Computed values

- Cr₂NiO₄ in Ima2: r2SCAN+U K0 192 GPa [lab value: Cr2NiO4 (I41/amd): bulk modulus 183 GPa (powder, 300 K, synchrotron XRD in helium-loaded diamond-anvil cell)]
- R-3m PtCoO2(0001) on R-3m Bi2Se3(0001): r2SCAN+rVV10 minimum distance across the interface d_min 2.37 Å, interfacial dipole 0.674 eV